Simulation summary

* rhombohedral NiS (02-21)/Ruddlesden-Popper Ba$_2$ZrS$_4$ (001): r2SCAN+rVV10 with HSE06 band edges (remark: this method failed a lab check: a barrier's change between two metals on one substrate) Schottky barrier height for electrons 0.0645 eV, Schottky barrier height for holes 1.30 eV
* Co3 Nb1 [R-3m, rhombohedral]: r2SCAN meta-GGA magnetic polarization J 0.45 T, spin polarization at the Fermi level -89 %; vs experiment: Co3 Nb1 (C15, Fd-3m): saturation moment per atom = 0.128 μB
* SrRuB [P4/nmm]: r2SCAN+rVV10 main component V$_{zz}$ of the EFG tensor at Sr -9.12 ×10²¹ V/m², Sr quadrupolar asymmetry parameter η$_Q$ 0.00, abs(C$_Q$) for Sr 67.3 MHz, highest Sr NQR frequency 11.2 MHz, main component V$_{zz}$ of the EFG tensor at Ru 16.8 ×10²¹ V/m², Ru quadrupolar asymmetry parameter η$_Q$ 0.00
* La4 Mg5 Y1 [P4/mmm, tetragonal]: r2SCAN meta-GGA magnetic moment 0.00 Bohr magnetons per atom
* Ag2 Se2 Sr1 [P-3m1, trigonal]: HSE06 + spin-orbit coupling Seebeck coefficient S (undoped, DOS scattering, 900 K) -786 uV/K
* In1 Ir2 Nb2 Sb1 [I-42d, tetragonal]: r2SCAN meta-GGA splitting of the top two valence bands 0.00 eV
* Ca4 F5 N1 [Immm, orthorhombic]: a hybrid's calculation of manganese's light (HSE06 ΔSCF on r2SCAN+U's structure, scaled to measurement) E$_{em}$(Mn²⁺) 2.204 eV
* PdInSn [F-43m]: PET-OMAD-S (machine-learned potential) (remark: without LO-TO splitting) ω$_{max}$(Γ) 148 cm^-1
* Ge1 In2 Te4 [R-3m, rhombohedral], cell parameters taken from GeBi$_2$Te$_4$: rVV10 (remark: without LO-TO splitting) ω$_{max}$(Γ) 138 cm^-1
* SrLaGaO4 [I4mm], F on O's site, site 2a at 0 0 0.81, in the growth that favours it most: r2SCAN with HSE06 band edges (remark: further charges may be stable) E$_{form}$ (E$_F$ at midgap) -0.18 eV
* Yb2MoN4 [P21212]: r2SCAN meta-GGA mass per unit volume 9.29 g/cm³, formation energy with respect to competing phases 43 meV/atom, E$_{coh}$ 5.20 eV atom⁻¹
* Y3CuGeS7 [P63]: r2SCAN meta-GGA maximum Pockels coefficient r$_{max}$ 1.06 pm/V, maximum electro-optic figure of merit n³r 19.3 pm/V, largest n³r divided by the dielectric constant along the field 1.18 pm/V
* Cu1 Mn1 O6 Sb1 [P4$_2$nm, tetragonal]: r2SCAN+U shifted to the HSE06 gap computed absorption edge offset above E$_g$ 0.35 eV, optical absorption edge at 10 μm⁻¹ (direct transitions only) 2.28 eV, direct absorption coefficient at 589 nm 0.34 per μm, ideal solar cell efficiency for a 0.5 μm thick absorber with direct absorption only 16.4 %
* AgICl [C2/m]: r2SCAN+rVV10 DOS(E$_F$) 0.16 per eV per atom
* Ag1 Ce1 Mg1 [P-62m, hexagonal]: r2SCAN meta-GGA slope of ln(magnetic moment) vs. ln(volume) 0.49, bulk modulus of elasticity 49.5 GPa
* Sc2HfTaN4 [P2/m]: r2SCAN meta-GGA minimum tantalum–nitrogen bond distance d$_{min}$ 2.21 angstrom, minimum hafnium–nitrogen bond distance d$_{min}$ 2.22 angstrom, minimum scandium–nitrogen bond distance d$_{min}$ 2.24 angstrom
* Ag2 S3 Si1 [P2$_1$/c, monoclinic]: r2SCAN meta-GGA electron occupation of the 4d subshell per silver atom 9.9, normalized first moment of the occupied Ag 4d projected density of states about the VBM -3.11 eV, electron occupation of the 3p subshell per silicon atom 2.2, electron occupation of the 3p subshell per sulfur atom 4.7, normalized first moment of the occupied S 3p projected density of states about the VBM -3.20 eV
* In1 Na3 O8 P2(111) surface [C2/m, monoclinic], terminated by half a plane of Na, with O beneath, from the bulk band edges: r2SCAN meta-GGA surface electron affinity (EA) 2.17 eV
* Ge1 O4 Sn1 [Cmmm, orthorhombic], 300 K: r2SCAN meta-GGA phonon frequency at which cumulative κ$_{lat}$ reaches 50% of the total 110 cm^-1, phonon frequency at which cumulative κ$_{lat}$ reaches 90% of the total 249 cm^-1
* Ag2 Cr3 Ni1 Se8(0001) surface [R-3m, rhombohedral], terminated by half a plane of Ni, with Ag beneath: r2SCAN meta-GGA local magnetic moment of the topmost Ni atoms 0.93 Bohr magnetons, local magnetic moment of the topmost Cr atoms 2.79 Bohr magnetons
* Cu2MnS3 [Cmc21]: r2SCAN meta-GGA enthalpy of formation -0.54 eV atom⁻¹
* F1 O2 Ru1 [Pnna, orthorhombic], 600 K: r2SCAN meta-GGA wavenumber below which modes carry 50% of the heat in a polycrystal with 100 nm grains 68 cm^-1, wavenumber below which modes carry 90% of the heat in a polycrystal with 100 nm grains 267 cm^-1
* Ga3 In1 N4 [P6$_3$mc, hexagonal]: r2SCAN meta-GGA enthalpy of formation -0.49 eV atom⁻¹
* Ga9 In1 Mg2 [P4/mmm, tetragonal]: r2SCAN meta-GGA atomic volume 18.6 Å³ per atom